Reported measurements

- NaBr (Fm-3m, Z = 4, 305 K, diffraction): volume of the conventional unit cell (experimental) 213.2 Å³
- Th2N2Te (I4/mmm, 10 atoms per cell, X-ray diffraction): volume of the conventional unit cell (experimental) 218.1 Å³
- ZnGeO3 (ilmenite type, high-pressure phase, R-3, hexagonal axes, 30 atoms per cell): volume of the conventional unit cell (experimental) 294.9 Å³
- AgC2S2O6F6 (P-1, Z = 1, 293 K, diffraction): volume of the conventional unit cell (experimental) 235.7 Å³
- Lu2O3 (I213, Z = 16, diffraction): volume of the conventional unit cell (experimental) 1122 Å³
- RhP3 (D02, Im-3, 32 atoms per cell, powder, X-ray diffraction): volume of the conventional unit cell (experimental) 511.2 Å³
- SrH12Br2O6 (P321, 21 atoms per cell, 291 K, diffraction): volume of the conventional unit cell (experimental) 242.4 Å³
- Cs3CaFeP4O14 (P212121, 92 atoms per cell, 293 K, diffraction): volume of the conventional unit cell (experimental) 1579 Å³